Simulation summary

HISS gives HfInZr (space group P4/nmm) a calculated band gap of 0.00 eV.

r²SCAN+rVV10 gives body-centered tetragonal In (001) on a cubic C (100) substrate, fit 4 a shortest interfacial contact distance of 2.21 Å.

r2SCAN predicts that EuRhIn (space group Pnma) has a resistivity × MFP, worst axis of 22.4 ×10⁻¹⁶ Ω m² and a spin polarization P of the electric current of -37 %.

r2SCAN gives In₃NbPt₁₂ (space group P4/mmm) a Nb quadrupolar asymmetry parameter ηQ of 0.00.

HSE06 predicts that D022 Pt₃Ta has a V/N of 15.5 Å^3/atom. Measurements on Pt3Ta (Pmmn) find a volume of 15.39 Å³/atom (diffraction).

r2SCAN gives BaZnV2O7 (space group P21/c) a mean LO phonon frequency ωLO of 39 meV.

r2SCAN predicts that Au₂Cu₃Pd (space group Cmmm) has an average Bader volume per Pd atom of 15.8 Å³, an average Bader volume per Cu atom of 11.0 Å³ and an average Bader volume per Au atom of 17.8 Å³.

r2SCAN gives AsCaRh (space group P6̄2m) an imaginary part of the interband dielectric function at 0.5 eV of 7.7, an imaginary part of the interband dielectric function at 0.75 eV of 19, an imaginary part of the interband dielectric function at 1 eV of 20, an imaginary part of the interband dielectric function at 1.25 eV of 20, an imaginary part of the interband dielectric function at 1.5 eV of 20 and an imaginary part of the interband dielectric function at 2 eV of 11.

HSE06 predicts that V4TiC5 (space group R-3m) (-2% biaxial strain in the (0001) plane) has a V/N of 8.6 Å^3/atom.

PBEsol gives iodine incorporated on the chlorine sublattice in cubic perovskite thallium manganese chloride (1 in 18) a substitution energy E_sub of 1.07 eV.

r2SCAN gives CoTiSiB metallic glass (atomic ratio Co:Ti:Si:B = 60:19:7:14) (remark: a learned potential made the glass; this method failed its lab check) a phonon thermal conductivity at room temperature of 0.90 W m⁻¹ K⁻¹.

PBEsol predicts that CHf₂Sn MAX phase (space group P6₃/mmc) (+4.5% shear strain between [1-100] and [0001]) has a lowest Γ-point phonon frequency excluding acoustic modes (imaginary reported as negative) of 47.87 1/cm.

r²SCAN with HSE06 band edges gives C on N's site in Al11O15N (space group P1) a 0–0 transition energy for hole capture starting from charge state -1 of 3.29 eV, a dFC (hole capture, initial charge state -1) of 1.23 eV, a mean phonon energy of the q → q + 1 hole-capture transition with q = -1 of 83 meV, a S (Huang–Rhys, lower bound) for h⁺ capture at q = -1 of 14.7, a classical energy barrier for hole capture by multiphonon emission at charge -1 of 0.87 eV and an Eem (radiative h⁺ capture, initial charge -1) of 2.06 eV.

PBEsol+DMFT gives double perovskite MnNiO₆Sc₂(010) (10.7 Å film) (remark: not the ground state) a largest persistent d-electron local moment in the paramagnet of 2.930 Bohr magnetons and an instantaneous d-shell moment (maximum over sites) of 3.122 Bohr magnetons.

r²SCAN shifted to the HSE06 gap gives Ba2B2O5 (space group Immm) a long-wavelength refractive index of 1.62, an optical permittivity ε_opt of 2.63, an optical constant n at 589 nm of 1.64, a double refraction at long wavelengths of 0.070, a birefringence Δn at 589 nm of 0.076 and a νd of 52.

r²SCAN with HSE06 band edges predicts that the aluminum self-interstitial in α-lithium hexafluoroaluminate (remark: further charges may be stable) has a (3+/+) thermodynamic transition level above the valence band edge of 7.16 eV, a (3+/+) thermodynamic transition level below the conduction band edge of 3.53 eV, a (+/0) thermodynamic transition level above the valence band edge of 8.39 eV and a (+/0) thermodynamic transition level below the conduction band edge of 2.30 eV.